Computed values

| Crystal | Symmetry | System | Method | Remark | Result | experimental value |
|---|---|---|---|---|---|---|
| Ti9Be4B8Te3 | P-62m | - | DFT (r2SCAN) | - | total magnetic moment per atom 0.0 μ_B/atom | - |
| rock-salt magnesium selenide | - | under uniaxial strain of +1.5% in the [110] direction | DFT (PBEsol) | doubtful | effective mass of electrons 0.29 m0 | - |
| AgMgF3 | R-3 | - | DFT (r2SCAN) | - | ε∞ (r2SCAN) 2.43 | - |
| LuMo2Ga4 | I4/mmm | - | DFT (r2SCAN) | - | mean atomic volume 16 Å³/atom | - |
| H2As4O2S3 | P1 | - | r²SCAN+D4 | - | ΔEf -0.5 eV per atom | - |
| cubic barium titanate | - | - | BLYP | - | mean atomic volume 14 Å³/atom | volume 12.89 Å³/atom (diffraction) |
| Rb5AuBi2 | C2/m | - | DFT (r2SCAN) | - | theoretical Eg 0.4 eV | - |
| Cs2LiMnO4 | Pmn21 | - | r²SCAN+U | the magnetic order is undecided | total magnetic moment per atom 0.2 μ_B/atom | - |
| VWB4 | P63mc | no spin | DFT (PBE) | - | mean atomic volume 9 Å³/atom | - |
| titanium monoselenide | P63/mmc | - | revPBE | - | average DOS within approximately ±0.2 eV of the Fermi level 0.674 states/eV per atom; mean carrier speed at the Fermi energy 2.452 10⁵ m/s | - |
| breithauptite (nickel antimonide) | P63/mmc | - | HSEsol | - | theoretical Eg 0.0 eV | - |
| MgRu2 | Fd-3m | - | MACE-MPA-0 (machine-learned potential) | - | bulk modulus B 166 GPa | - |